DFT results

Calculations on La2BC in C2/m with r²SCAN+rVV10 (remark: metallic, and in good metals electrons carry most of the heat) yield a ratio of bulk to shear moduli (K/G) of 2.36, a longitudinal wave speed cL of 3.39 km s⁻¹, a transverse speed of sound of 1.77 km s⁻¹, a mean acoustic wave velocity of 1.98 km s⁻¹, a Debye temperature of 205 K and a minimum lattice thermal conductivity of 0.47 W m⁻¹ K⁻¹.
Calculations on C10H4F4O2 in P-1 with r²SCAN+rVV10 yield a ΔE_hull of 611 meV atom⁻¹, an atomization energy per atom of 5.05 eV/atom and a ρ_calc of 1.74 g/cm³.
Calculations on armstrongite (CaZrSi6O15·2H2O) with r²SCAN yield a ρ_calc of 2.56 g/cm³.
With r²SCAN with HSE06 band edges, we obtain for the TiC–GaN(000-1) interface (remark: this method failed its lab check) an n-type Schottky barrier of 0.56 eV and a p-type Schottky barrier of 2.60 eV.
Calculations on NiCoIr2O6 in Pmn21 with r²SCAN+U yield a formation enthalpy of -0.98 eV/atom.
Calculations on TiMoC2 in P63/mmc with r²SCAN yield a B0 of 317 GPa.
With r²SCAN+rVV10, we obtain for Fm-3m Al(111) on P21/c Ba2Bi2O5(100) a shortest nearest-neighbor distance across the interface of 1.83 Å and an interfacial dipole energy of 0.92 eV.
Calculations on K2UPuO6 in Fm-3m with r²SCAN yield a m(U) of 0.06 μB and a m(Pu) of 3.52 μB.
Calculations on Mg2Sn3O8 in P63mc (at 300 kelvin) with r²SCAN yield a phonon thermal conductivity along the a axis of 14 W m⁻¹ K⁻¹, a b-direction phonon thermal conductivity kph of 14 W m⁻¹ K⁻¹ and a c-axis lattice thermal conductivity of 7.2 W m⁻¹ K⁻¹.
With r²SCAN+rVV10, we obtain for BS2F3 in C2/c an energy spacing of the two uppermost valence bands of 0.01 eV.
With an estimate of Ce³⁺'s light (PBEsol ΔSCF and a learned potential's force constants), we obtain for Na2Ba3Sr3Ca2B6N12 in P-1 an estimated Stokes shift of the Ce³⁺ emission of 0.37 eV and an estimated FWHM of each of the two Ce³⁺ emission bands at room temperature of 255 meV.
Calculations on Li2ZnGeS4 in Pna21 with r²SCAN yield a C44 of 22.1 GPa, a C55 of 18.0 GPa and a C66 of 24.3 GPa.
Calculations on TlSbO2 in C2/c with r²SCAN+rVV10 yield a mean atomic volume of 19.9 Å³ per atom.
Calculations on BaIn3Sn in Cmcm with r²SCAN yield a ρλ along the worst axis of 83.1 ×10⁻¹⁶ Ω m².
With PET-OMat-S (machine-learned potential), we obtain for RhAu2Zn4 in I4/mmm a lowest zone-centre optic mode frequency (negative when imaginary) of 45.84 cm⁻¹.
With r²SCAN, we obtain for La3Ir4Ga7 in C2/m a reflectivity at 450 nm of 50 %, a reflectivity at 550 nm of 55 %, a reflectivity at 633 nm of 56 % and a reflectivity at 650 nm of 56 %.
Calculations on CrNb2S6 in C2/m with r²SCAN+rVV10 yield a square root of the per-axis mean-square displacement (MSD) of Cr at 298 K of 0.091 Å, a square root of the per-axis mean-square displacement (MSD) of Nb at 298 K of 0.114 Å and a square root of the per-axis mean-square displacement (MSD) of S at 298 K of 0.094 Å.
Calculations on ordered Sn0.5Si0.5O2 in Cmmm with r²SCAN yield a formation enthalpy of -2.27 eV/atom.
Calculations on the Ge_i defect in GeSb2Te4 in R3m (in the growth limit that most favours this defect) with r²SCAN+rVV10 with HSE06 band edges (remark: further charges may be stable) yield a formation energy for EF in the middle of the band gap of 1.91 eV.
With r²SCAN+U+rVV10, we obtain for CrWF7 in P-1 a formation enthalpy of -2.80 eV/atom.
Calculations on filled skutterudite LaOs4As12 (at a pressure of 6 GPa) with SCAN yield a mean density of states in a window of roughly ±0.4 eV centred on EF of 0.511 states/eV per atom.
Calculations on La4RhSn in C2/c with r²SCAN yield an avg. Bader vol. (La) of 28.3 Å3, an avg. Bader vol. (Rh) of 34.7 Å3 and an avg. Bader vol. (Sn) of 43.0 Å3.
Calculations on CeMgCl6 in C2/m with r²SCAN+rVV10 yield a minimum magnesium–chlorine bond distance d_min of 2.49 Å and a minimum cerium–chlorine bond distance d_min of 2.61 Å.
With r²SCAN + SOC, we obtain for Zr2Co2Ga in Immm an orbital magnetic moment of cobalt with spins along the b axis of 0.052 μB and an orbital moment per Co atom (M ∥ a) of 0.045 μB.